Computed values

[PBEsol] InGa4N3As2 (R3m, No. 160): lowest zone-centre optic mode frequency (negative when imaginary) = 37.98 cm⁻¹
[r2SCAN] Na6PtGe2 (R-3m, No. 166): density of states at the Fermi level with spin-orbit coupling = 0.20 per eV per atom
[r2SCAN] ZrNb2Ga (Cmcm, No. 63): per-atom electron population of the occupied Zr(4d) states = 3.0, occupied Zr 4d band center relative to the Fermi level = -1.49 eV, per-atom electron population of the occupied Nb(4d) states = 4.2, occupied Nb 4d band center relative to the Fermi level = -1.78 eV, per-atom electron population of the occupied Ga(4s) states = 1.1, occupied Ga 4s band center relative to the Fermi level = -6.55 eV
[r2SCAN] Ti2IrIn (P4/mmm, No. 123): average Bader volume per Ti atom = 11.1 Å3, average Bader volume per Ir atom = 21.9 Å3, average Bader volume per In atom = 24.3 Å3
[r²SCAN+U] CaLaFeMoO6 (Pc, No. 7): elastic stiffness C44 = 90.2 GPa, elastic stiffness C55 = 74.4 GPa, elastic stiffness C66 = 76.7 GPa, elastic stiffness C15 = 2.7 GPa, elastic stiffness C25 = 3.1 GPa, elastic stiffness C35 = -7.4 GPa
[HSE06@PBE] wurtzite gallium monophosphide (P63mc, No. 186), (11-20) slab, 5.7-Å-thick slab: surface EA = 4.31 eV [measured: GaP (F-43m): surface electron affinity 3.8 eV]
[HSE06] cadmium diarsenide (CdAs2) (I4122, No. 98): a-axis length = 8.059 Å, c-axis length = 4.701 Å, ρ = 5.705 g/cm^3, average nearest-neighbour interatomic distance = 2.530 Å, d_min(Cd–first shell) = 2.725 Å, longest Cd–X distance (X = first-shell neighbor) = 2.725 Å [measured: a = 7.95, c = 4.67 Å (powder, X-ray diffraction), density 5.64 g/cm³ (tetragonal)]
[r2SCAN] YBiCu2O2S2 (P4mm, No. 99) (remark: signs depend on the cell's orientation): electronic contribution to the electro-optic coefficient r51 = -2.68 pm/V, electronic contribution to the electro-optic coefficient r13 = -2.40 pm/V, electronic contribution to the electro-optic coefficient r33 = 2.74 pm/V
[r2SCAN] CaLaCuSn (F-43m): per-atom electron population of the occupied La(5d) states = 2.4, occupied La 5d band center relative to the Fermi level = -2.31 eV, per-atom electron population of the occupied La(4f) states = 0.2, occupied La 4f band center relative to the Fermi level = -1.40 eV, per-atom electron population of the occupied Cu(3d) states = 9.8, occupied Cu 3d band center relative to the Fermi level = -2.76 eV
[r2SCAN] Er6Ni2Sn (Immm, No. 71): R(450 nm) = 49 %, R(550 nm) = 52 %, R(633 nm) = 55 %, R(650 nm) = 55 %
[r2SCAN] Sc4Ru3Ge (R-3m, No. 166): Im ε_inter at ħω = 0.5 eV = 64, Im ε_inter at ħω = 0.75 eV = 52, Im ε_inter at ħω = 1 eV = 44, Im ε_inter at ħω = 1.25 eV = 29, Im ε_inter at ħω = 1.5 eV = 22, Im ε_inter at ħω = 2 eV = 14
[r²SCAN+U] BaPr2NiO5 (Immm, No. 71): mean net atomic charge of Ba from Bader analysis = 1.56 e, mean net atomic charge of Pr from Bader analysis = 2.12 e, mean net atomic charge of Ni from Bader analysis = 1.25 e, mean net atomic charge of O from Bader analysis = -1.41 e
[r²SCAN+U] Cs2NpBr6 (Fm-3m, No. 225): Np spin moment magnitude (with SOC) = 2.84 μB
[PBEsol] Ba3Mn2S6 (I4/mmm, No. 139), AFM stacking of FM (110) layers: DOS within ~0.4 eV of E_F = 0.470 states/eV per atom, highest spin moment of any atom = 3.219 μB, energy relative to the FM-initialized state = 126.2 meV per Mn atom
[PBEsol] Ga2Al3P5 (Cm, No. 8): lowest zone-centre optic mode frequency (negative when imaginary) = 90.41 cm⁻¹, average high-frequency dielectric constant = 9.180, long-wavelength index of refraction (isotropic average) = 3.030
[r²SCAN+rVV10] Co2Si (001) grown on TiS3 (001): closest atomic contact across the interface = 2.06 Å, interface dipole potential step ΔV = -0.22 eV
[r2SCAN] EuCo9Si2 (I41/amd, No. 141): closest Co–Co contact distance = 2.35 Å, first-neighbor distance r(Co–Si) = 2.35 Å, first-neighbor distance r(Eu–Co) = 3.06 Å
[SevenNet-0 (machine-learned potential)] Sc2OsAg (P4/mmm): bulk modulus B_0 = 104 GPa
[r2SCAN] HfRuP (P-62m), (10-10) surface, ending in half a plane of Ru over P: work function φ = 3.99 eV
[r2SCAN] high-temperature La2WO6: energy above the hull (EAH) = 7 meV/atom, atomization energy per atom = 6.92 eV per atom, ρ = 6.82 g/cm^3, spin-orbit-corrected formation energy per atom = -3.261 eV per atom [measured: La2WO6 (phase not stated): formation enthalpy -3.233 eV/atom]
[r²SCAN+rVV10] TeS (P1, No. 1): shear elastic modulus = 11.5 GPa, Young modulus = 29.1 GPa, Poisson ratio (ν) = 0.27, ρ = 4.64 g/cm^3, incompressibility K = 16.4 GPa, universal anisotropy index A^U = 5.9
[r²SCAN+rVV10 with HSE06 band edges] ScPO4 (110)/BaMg2Bi2 (0001) stack: band offset VBM(film) − VBM(substrate) = -5.84 eV, band offset CBM(film) − CBM(substrate) = 0.30 eV
[r²SCAN+rVV10] Rh (001) on AlN (10−10) (remark: this method failed its lab check): W_sep = 3.09 J/m^2, work of adhesion (capped at twice the metal surface energy) = 3.09 J/m^2, contact angle θ = 90 °
[r2SCAN] La6Pd5Ag (Immm, No. 71): bulk resistivity times mean free path along the axis where the product is largest = 14.3 ×10⁻¹⁶ Ω m²
[r²SCAN+rVV10] NiZr6Br15 (Im-3m): net magnetization = 0.05 μ_B/atom
[r²SCAN and HSE06] Ba2AgF8 (Immm): maximum polar LO phonon wavenumber = 606 cm⁻¹
[r²SCAN+rVV10] Fr3LaBr6 (P42/m, No. 84): energy above the hull (EAH) = 1 meV/atom, ρ = 5.21 g/cm^3, spin-orbit-corrected formation energy per atom = -2.138 eV per atom
[LDA] V3GaO8 (Cm, No. 8), -3.6% uniaxial strain parallel to [010]: net magnetization = 0.17 μ_B/atom
[r2SCAN] Am5As2O10Cl (C2/m, No. 12): ΔE_f = -2.72 eV per atom
[r2SCAN] PdCuAuGa (Pmmm, No. 47): bulk resistivity times mean free path along the axis where the product is largest = 9.88 ×10⁻¹⁶ Ω m²
[r2SCAN] SnSi4C5 (I-4, No. 82): bulk modulus B_0 = 207 GPa
[r2SCAN] SrS3O10 (P21/c, No. 14): mean net atomic charge of Sr from Bader analysis = 1.77 e, mean net atomic charge of S from Bader analysis = 3.96 e, mean net atomic charge of O from Bader analysis = -1.37 e